Simulation summary

| Compound | Space group | Case | Functional | Remark | Result | lab value |
|---|---|---|---|---|---|---|
| Ruddlesden–Popper BaLa2In2O7 | - | substitutional N impurity at the O site, site 8h at 0 0.5 0.11 | r²SCAN with HSE06 band edges | further charges may be stable | zero-phonon line for electron capture in charge state 0 2.47 eV; mean phonon energy Eph for capture of an electron by the 0 charge state 49 meV | - |
| MgRh4In3 | #139 | - | r²SCAN | - | shear modulus μ 81.1 GPa; elastic modulus (E) 209 GPa; Poisson ratio 0.29; density 10.1 g/cm³; bulk modulus 162 GPa; universal anisotropy index A^U 0.16 | - |
| In3AlP2As2 | #35 | - | r²SCAN+D4 | - | calculated smallest valence-to-conduction band gap at the same k-point 1.135 eV | - |
| Si2GeC | Cm | - | GFN1-xTB (tight binding) | - | calculated energy band gap 1.3 eV | - |
| Sr5Sn2 | #15 | - | r²SCAN | - | density of states at the Fermi level with spin-orbit coupling 0.30 per eV per atom | - |
| perovskite YGaO3 | - | - | r²SCAN | - | Bader volume averaged over Y sites 11.9 Å^3; Bader volume averaged over Ga sites 6.8 Å^3; Bader volume averaged over O sites 12.1 Å^3 | - |
| (101) CuInGeS4 surface | #82 | - | r²SCAN | may be polar | E_surf 0.6 J/m² | - |
| MgPd3As | #12 | - | r²SCAN | - | unscreened plasma frequency 4.02 eV; rms band velocity at the Fermi level 5.05 ×10⁵ m/s; bulk resistivity × electron mean free path 16.1 ×10⁻¹⁶ Ω m²; lowest free-carrier plasma energy 3.15 eV; maximum plasma energy ħω_p 4.68 eV; ρ0λ along the best axis 12.1 ×10⁻¹⁶ Ω m² | - |
| TiNBr | #166 | - | LDA | - | lowest zone-centre optic mode frequency (negative when imaginary) 86.01 cm-1 | - |
| Rh2O3(II)-type Al2O3 | - | H in an interstitial position | HSE06 | - | (+1/-1) transition level above the valence band 5.46 eV; (+1/-1) transition level below the conduction band 2.03 eV | - |
| InGaAs2 | #65 | - | r²SCAN | - | atomic volume 27 Å^3/atom | - |
| Ti3AlN(100) grown on ScF3(100) | - | - | r²SCAN+rVV10 | this method failed a lab check: work of separation | work of separation 0.960 J/m² | - |
| Li2Y2NpS6 | #12 | - | r²SCAN | - | magnitude of the spin contribution to the neptunium magnetic moment in the presence of SOC 2.76 μ_B | - |
| hexagonal perovskite Ba5Ta4O15 | - | Ba 3d5/2 core-level photoemission | HSE06 | - | binding energy with respect to the top of the valence band 772.87 eV | - |
| C20H16Br4FeS8Se8 | #2 | -0.5% uniaxial strain along [010] | HSE06+D3(BJ) | - | magnetization M 0.1 Bohr magnetons per atom | - |
| PuAsTe | #129 | - | r²SCAN-L | doubtful: it includes the strain energy of another functional's geometry | formation energy per atom -1.1 eV/atom | - |
| Rh4IrAl5 | #123 | - | r²SCAN | - | shear modulus μ 119 GPa; elastic modulus (E) 303 GPa; Poisson ratio 0.27; density 9.26 g/cm³; bulk modulus 223 GPa; universal anisotropy index A^U 0.03 | - |
| Ba4PtI4 | C2/m | - | r²SCAN+rVV10 | - | cohesive energy Ec 3.92 eV/atom; density 5.20 g/cm³; formation energy per atom including spin-orbit coupling -1.587 eV/atom | - |
| EuAgP4O12 | #14 | - | r²SCAN | - | atomic volume 13 Å^3/atom | volume 13.16 Å³/atom (298 K, diffraction) |
| Ca5Ag2Zn | #140 | - | r²SCAN | - | unscreened plasma frequency 3.15 eV; rms band velocity at the Fermi level 4.14 ×10⁵ m/s; bulk resistivity × electron mean free path 21.5 ×10⁻¹⁶ Ω m²; lowest free-carrier plasma energy 3.04 eV; maximum plasma energy ħω_p 3.20 eV; ρ0λ along the best axis 20.5 ×10⁻¹⁶ Ω m² | - |
| Sr2BiAlS5 | #36 | at 600 K | r²SCAN | - | third- to second-order force ratio F3/F2 in percent at classical thermal displacements 27; four-phonon scattering as a percentage of all scattering of heat-carrying phonons 19; tunnelling contribution as a percentage of thermal conductivity 30 | - |
| As6O4Se5 | #31 | - | r²SCAN+rVV10 | - | formation energy per atom -0.6 eV/atom | - |
| LaCoNiGe2 | #119 | - | r²SCAN | - | stiffness matrix element C11 214 GPa; stiffness matrix element C12 54.5 GPa; stiffness matrix element C13 74.1 GPa; stiffness matrix element C33 160 GPa; stiffness matrix element C44 77.9 GPa; stiffness matrix element C66 64.9 GPa | - |
| AgZn2Ga | #44 | - | r²SCAN | - | interband part of Im ε(ω) at a photon energy of 3 eV 11; interband part of Im ε(ω) at a photon energy of 5 eV 2.1 | - |